DFT results

Task: estimate the PET-OMAD-S (machine-learned potential) result for Rb3AgCl4 in Pm-3m.
Answer: B_0 20 GPa

Q: What does PET-OMat-S (machine-learned potential) give for rorisite (CaFCl) in P4/nmm (-1.5% biaxial strain in the (001) plane)?
A: The E(ε) − E(0) is 1.629 meV per atom and the average of the two in-plane principal stresses (tension taken as positive) is -0.965 GPa.

Task: estimate the PBE+U result for TmCrO3 in Pnma.
Answer: average volume per atom 11.1 Å³/atom

Task: estimate the DFT (PBEsol) result for wurtzite AlN in P6₃mc, No. 186 (biaxial ε_∥ = +4.5%, (0001) plane).
Answer: B_0 152 GPa
In experiments on unstrained AlN (wurtzite, P63mc), the bulk modulus is 210 GPa (300 K, adiabatic, derived from single-crystal stiffnesses).

Task: estimate the r2SCAN, of the electrons alone, at long wavelengths result for CsNbWO₆ in P2₁2₁2₁, No. 19.
Answer: refractive index n 2.156 and birefringence Δn 0.099

Q: What does PBEsol+DMFT at 600 K with a fixed double counting, paramagnetic give for LuNi₄As₂ in P4₂/mnm, No. 136?
A: The DMFT gap in the paramagnetic phase is 0.0 eV, the m*/m_DFT from DMFT is 1.4, the DMFT-calculated electronic heat capacity coefficient per f.u. is 12.8 mJ/(mol K²), the maximum DMFT instantaneous local moment √⟨m_z²⟩ is 1.00 Bohr magnetons and the largest long-lived local moment of the paramagnet along a single axis from dynamical mean-field theory is 0.1 Bohr magnetons.

Task: estimate the DFT (r2SCAN) result for Sr₃Sn₂N₂ in P2₁/m, No. 11.
Answer: average volume per atom 25.1 Å³/atom

Q: What does DFT (r2SCAN) give for SnCN2 in R-3m?
A: The enthalpy of formation is 0.25 eV atom⁻¹.

Task: estimate the r2SCAN+rVV10 result for In(TeO₃)Br in P2₁/c, No. 14.
Answer: ρ_calc 5.95 g cm⁻³, ΔE vs. competing phases -12 meV per atom and cohesive energy 3.89 eV atom⁻¹

Task: estimate the DFT (r2SCAN) result for Li5Nd4LuSe2S8 in P1.
Answer: G-modulus 16 GPa and Young's modulus 43 GPa

Task: estimate the r2SCAN+rVV10 result for Lu₂C in R3̄m, No. 166.
Answer: average volume per atom 20.3 Å³/atom

Task: estimate the AM05 result for MoC in Fm-3m (on the lattice of VC).
Answer: DOS within ~0.2 eV of E_F 0.501 states/eV per atom

Task: estimate the DFT (PBE) result for Ni₁₂Si₇ in R3̄m, No. 166.
Answer: ρ_calc 6.35 g cm⁻³, ΔE vs. competing phases 247 meV per atom, cohesive energy 4.97 eV atom⁻¹ and DOS at the Fermi level 0.32 per eV per atom

Q: What does DFT (LDA) give for anatase TiO₂ (at p = 7.5 GPa)?
A: The calculated lowest direct bandgap is 2.400 eV.
In the lab, TiO2 (anatase, I41/amd) at ambient pressure shows a smallest direct gap of 3.98 eV (experiment quoted from earlier work).

Task: estimate the DFT (r2SCAN) result for Ti₃CO in R3m, No. 160.
Answer: enthalpy of formation -1.59 eV atom⁻¹

Q: What does RPBE give for BaCaTi2O6 in P4/mmm (remark: doubtful: it includes the strain energy of another functional's geometry)?
A: The BaTiO₃–CaTiO₃ mixing energy (Pm3̄m endmembers as reference) is 10.34 meV per atom.

Q: What does PBEsol, Reuss's bound at 300 K give for MoPt in Pmma?
A: The Reuss lower bound on the bulk modulus at room temperature from GGA-PBEsol is 295.2 GPa.

Q: What does DFT (r2SCAN) give for Li₂SrEuF₆ in Fm3̄m, No. 225?
A: The magnetic moment per atom is 0.70 μB/atom.

Q: What does DFT (r2SCAN) give for K₃Fe₄S₈ in C2, No. 5?
A: The ρ_calc is 2.52 g cm⁻³, the ΔE vs. competing phases is 61 meV per atom, the cohesive energy is 3.87 eV atom⁻¹ and the DOS at the Fermi level is 0.29 per eV per atom.

Q: What does PET-MAD-S 1.6 (machine-learned potential) give for W₇Mo in P4̄m2, No. 115?
A: The enthalpy of formation is 0.11 eV atom⁻¹.

Task: estimate the DFT (r2SCAN) result for La₂Hg₂Cd₁₂Zn₃ in C2/m, No. 12.
Answer: average volume per atom 21.6 Å³/atom

Q: What does DFT (r2SCAN) give for BaPdF₆ in R3̄, No. 148?
A: The average volume per atom is 14.1 Å³/atom.

Task: estimate the r2SCAN+U result for CsVMo₂O₈ in P3̄m1, No. 164.
Answer: calculated E_g (direct) 1.36 eV

Q: What does r2SCAN with independent particles and HSE06's gap, at long wavelengths give for LiSr₄B₃N₆ in Im3̄m, No. 229?
A: The Δn(ω→0) in the IPA is 0.000 and the n(0) (IPA) is 1.98.

Q: What does DFT (r2SCAN) give for Y₃MnAu₅ in R3̄, No. 148?
A: The enthalpy of formation is -0.82 eV atom⁻¹.

Task: estimate the MACE-MPA-0+D3(BJ) (machine-learned potential) result for a nanosheet of WMoTe₄ in Cm, No. 8 (3 monolayers).
Answer: cleaving energy 0.56 J/m²

Q: What does PBEsol+DMFT at 600 K with a fixed double counting, paramagnetic give for Co₂Pt₂Zn in I4/mmm, No. 139 (double counting: fixed, kelvin: 600)?
A: The DMFT gap in the paramagnetic phase is 0.0 eV, the m*/m_DFT from DMFT is 4.0, the DMFT-calculated electronic heat capacity coefficient per f.u. is 95.6 mJ/(mol K²), the largest long-lived local moment of the paramagnet along a single axis from dynamical mean-field theory is 1.4 Bohr magnetons and the maximum DMFT instantaneous local moment √⟨m_z²⟩ is 1.83 Bohr magnetons.

Q: What does DFT (PBE) give for Mg₃Zn₂O₅ in R3̄m, No. 166 (under uniaxial strain of +1.5% in the [0001] direction)?
A: The electron band mass is 0.30 mₑ.

Task: estimate the DFT (r2SCAN) result for VMnOs2 in Fm-3m.
Answer: largest atom-resolved magnetic moment 3.41 Bohr magnetons, magnetisation μ_0M 0.83 T, abs(P(E_F)) 66 % and ferromagnetic stabilization energy relative to the lowest competing magnetic order 22 meV per magnetic atom

Q: What does DFT (r2SCAN) give for TaNiAs in Pnma?
A: The ρ_calc is 12.41 g cm⁻³, the cohesive energy is 5.61 eV atom⁻¹ and the DOS at the Fermi level is 0.12 per eV per atom.

Task: estimate the DFT (r2SCAN) result for Sr₂AlOsO₆ in Fm3̄m, No. 225.
Answer: ρ_calc 7.04 g cm⁻³, ΔE vs. competing phases -53 meV per atom and cohesive energy 5.86 eV atom⁻¹

Task: estimate the DFT (PBEsol) result for HgZn₂S₂Se in Imm2, No. 44.
Answer: G_Hill 25.40 GPa and Young's modulus (Voigt–Reuss–Hill average) 67.74 GPa